{"formula": "C18H10Cl2O2S2", "sg": "P-1", "case": "-2.4% [100] uniaxial strain", "xc": "PET-MAD-S 1.6+D3(BJ) (machine-learned potential)", "atomic volume [A^3/atom]": 11.0, "experiment": "unstrained C18H10Cl2O2S2 (P-1): volume = 11.20 Å³/atom (130 K, diffraction)"}
{"formula": "Ag2CuPO4", "sg": "P1", "xc": "DFT-r2SCAN", "bulk elastic modulus [GPa]": 79}